{"formula": "In3SbSe2", "sg": "I4/mmm", "case": "(112) surface", "xc": "r2SCAN+rVV10", "surface formation energy [J m⁻²]": 0.5}
{"formula": "MgZnO2", "sg": "P3m1", "xc": "B3LYP", "remark": "without LO-TO splitting", "maximum zone-center phonon frequency (no LO-TO splitting) [cm⁻¹]": 541}
{"formula": "wurtzite BeSe", "case": "Se vacancy, growth conditions giving the lowest defect formation energy", "xc": "r2SCAN with HSE06 band edges", "remark": "further charges may be stable", "E_form (E_F at midgap) [eV]": 3.35}
{"formula": "nantokite (CuCl)", "xc": "SCAN", "zone-centre transverse optical phonon frequency [cm⁻¹]": 151, "observed": "zone-centre TO phonon 172 cm⁻¹ (zincblende)"}
{"formula": "Sb1 Sc4 Te4", "sg": "No. 12", "case": "-2% [001] uniaxial strain", "xc": "PBEsol", "frequency of the lowest Γ-point optical mode (negative values denote imaginary frequencies) [cm⁻¹]": 61.96}
{"formula": "Cu3 Ga2 Y1", "sg": "No. 65", "xc": "r2SCAN", "electron-phonon resistivity at 300 K [μΩ·cm]": 12}
{"formula": "Ge1 Pd1 Sc2", "sg": "No. 11", "xc": "r2SCAN", "elastic tensor component C46 [GPa]": 2.9}
{"formula": "Cs3CrCl7", "sg": "P21/c", "xc": "r2SCAN", "Curie point temperature [K]": 18, "T_ord (mean field) [K]": 24, "Curie–Weiss temperature [K]": 24, "spin-wave stiffness constant D [meV Å²]": 58, "A_ex [pJ/m]": 0.14}
{"formula": "I41/amd YSi2(001) deposited on Fm-3m CaF2(111)", "xc": "r2SCAN+rVV10", "remark": "this method failed a lab check: work of separation", "work of separation [J m⁻²]": 0.362}
{"formula": "Pt1 Se4 Te1", "sg": "No. 12", "case": "Sb replacing Te", "xc": "DD-RSH-CAM", "transition level ε(+/0) measured from the VBM [eV]": 0.20, "transition level ε(+/0) measured down from the CBM [eV]": 0.12, "transition level ε(0/−) measured from the VBM [eV]": 0.31, "transition level ε(0/−) measured down from the CBM [eV]": 0.01}
{"formula": "N1 Ta1", "sg": "No. 189", "xc": "r2SCAN", "compression modulus [GPa]": 327, "observed": "bulk modulus 288 GPa (powder, synchrotron X-ray diffraction in a diamond anvil cell)"}
{"formula": "C6 Mo2 Si3 V1", "sg": "No. 156", "xc": "LDA", "remark": "doubtful: it includes the strain energy of another functional's geometry", "ΔE_f [eV atom⁻¹]": 0.2}
{"formula": "Cr3 Si1", "sg": "No. 223", "xc": "r2SCAN", "density [g/cm^3]": 6.67, "ΔE vs. competing phases [meV/atom]": -17, "cohesion energy [eV atom⁻¹]": 3.94, "electronic DOS g(E_F) [per eV per atom]": 0.58, "observed": "density 6.52 g/cm³ (A15, pycnometric)"}
{"formula": "CsCl-type YRh", "xc": "r2SCAN", "ΔE_f [eV atom⁻¹]": -0.9, "observed": "formation enthalpy -152 kJ/mol (298 K, high temperature calorimetry)"}
{"formula": "Sr3MgIr2O9", "sg": "P-3m1", "xc": "r2SCAN", "plasma frequency [eV]": 1.91, "square root of the mean-square Fermi velocity [×10⁵ m/s]": 3.35, "interconnect figure of merit ρλ [×10⁻¹⁶ Ω m²]": 45.4, "minimum plasma energy ħω_p [eV]": 0.15, "maximum plasma frequency [eV]": 2.34, "figure of merit ρλ along the optimal transport axis [×10⁻¹⁶ Ω m²]": 30.3}
{"formula": "Al1 F6 O15 W6", "sg": "No. 148", "xc": "r2SCAN", "magnetic moment [μ_B/atom]": 0.0}
{"formula": "Sb(HF2)F4", "sg": "C2/m", "xc": "r2SCAN+rVV10", "Sb 5s orbital occupancy per atom": 0.6, "VBM-referenced center of mass of the occupied Sb 5s partial DOS [eV]": -7.23, "Sb 5p orbital occupancy per atom": 0.8, "VBM-referenced center of mass of the occupied Sb 5p partial DOS [eV]": -3.90, "H 1s orbital occupancy per atom": 0.3, "VBM-referenced center of mass of the occupied H 1s partial DOS [eV]": -7.31}
{"formula": "Bi1 La4 S2 Sb1", "sg": "No. 10", "xc": "r2SCAN+rVV10", "G-modulus [GPa]": 37.4, "E-modulus [GPa]": 94.7, "Poisson's ratio ν": 0.27, "density [g/cm^3]": 6.54, "B [GPa]": 67.9, "universal anisotropy": 1.7}
{"formula": "FeZr6N4", "sg": "Cmcm", "xc": "r2SCAN", "ΔE_f [eV atom⁻¹]": -1.5}
{"formula": "Al2SnO4F2", "sg": "Pnma", "xc": "r2SCAN", "zz component of the F electric-field-gradient tensor in its principal axis system [×10²¹ V/m²]": 10.9, "η_Q(F)": 0.11}
{"formula": "dehydroxylated pyrophyllite (Al2Si4O11)", "sg": "No. 2", "case": "B replacing Si, 2i site at (0.23, 0.51, 0.7)", "xc": "r2SCAN+rVV10 with HSE06 band edges", "remark": "further charges may be stable", "ZPL energy for electron capture by the 0 charge state [eV]": 4.00, "Franck–Condon shift for electron capture at charge 0 [eV]": 1.26, "avg. phonon energy (e⁻ capture at q = 0) [meV]": 81, "Huang–Rhys factor S (lower bound, electron capture, q = 0)": 15.6, "classical ΔE_b for nonradiative electron capture at charge 0 [eV]": 1.48, "vertical emission energy for radiative electron capture by the 0 state [eV]": 2.74}
{"formula": "Pd4 Sn1 Ti1", "sg": "No. 12", "xc": "r2SCAN", "Ti 3d projected DOS at the Fermi level (states/eV per Ti atom)": 1.06, "Pd 4d projected DOS at the Fermi level (states/eV per Pd atom)": 0.26, "Sn 5s projected DOS at the Fermi level (states/eV per Sn atom)": 0.087, "Sn 5p projected DOS at the Fermi level (states/eV per Sn atom)": 0.43}
{"formula": "Ni12 Si3 Zn1", "sg": "No. 123", "xc": "r2SCAN + spin-orbit coupling", "spin magnetisation [T]": 0.17}
{"formula": "Mn1 O4 V2", "sg": "No. 14", "xc": "r2SCAN+U", "electron effective mass m* [m0]": 14.00}
{"formula": "triclinic Ag2Mo2O7", "case": "Sr replacing Ag, Wyckoff position 2i (0.23, 0.73, 0.54), chemical potentials set by the decomposition products", "xc": "r2SCAN with HSE06 band edges", "remark": "further charges may be stable", "E_form (E_F at midgap) [eV]": 0.89}
{"formula": "Ho2Si4CN6", "sg": "P21/c", "case": "C on N's site, site 4e at 0.46 0.71 0.99, in the growth that favours it most", "xc": "r2SCAN with HSE06 band edges", "E_form (E_F at midgap) [eV]": 1.58}
{"formula": "In1 Ir2 Zr1", "sg": "No. 139", "xc": "r2SCAN", "remark": "metallic, and in good metals electrons carry most of the heat", "electron thermal conductivity k_e at room temperature (WF law) [W/m·K]": 83, "B/G": 2.19, "compressional wave velocity [km s⁻¹]": 4.87, "transverse sound velocity [km s⁻¹]": 2.60, "average elastic wave velocity v_m [km s⁻¹]": 2.90, "Debye temperature (Θ_D) [K]": 335, "lower limit of lattice thermal conductivity [W/m·K]": 0.84}
{"formula": "Pm-3m HoHg(111) deposited on Ccce AuSn4(001)", "xc": "r2SCAN+rVV10", "work of separation [J m⁻²]": 2.29, "shortest film–substrate distance [Å]": 2.91, "work function of HoHg minus that of AuSn4 [eV]": -1.55}
{"formula": "Cu2 F8 Mg1", "sg": "No. 14", "xc": "r2SCAN", "Fröhlich α (electrons)": 4.93, "conduction-band polaron binding energy [meV]": 229, "effective LO phonon energy ħω_LO [meV]": 45}
{"formula": "Ti6TaIn5", "sg": "Cmmm", "xc": "r2SCAN", "ΔE_f [eV atom⁻¹]": -0.2}
{"formula": "Ge3 Si1 Ti1 W1", "sg": "No. 5", "xc": "PET-OMAD-S (machine-learned potential)", "frequency of the lowest Γ-point optical mode (negative values denote imaginary frequencies) [cm⁻¹]": 113.1}
{"formula": "stillwellite-type PbBPO5", "xc": "r2SCAN shifted to the HSE06 gap + spin-orbit coupling", "direct absorption onset at α = 1 μm⁻¹ [eV]": 5.53, "calculated energy difference ΔE (absorption onset minus band gap) [eV]": 0.07, "direct absorption onset at α = 10 μm⁻¹ [eV]": 5.63, "α_direct at λ = 589 nm [per μm]": 0.00, "ideal solar cell efficiency η (thickness L = 0.5 μm, direct absorption) [%]": 0.0}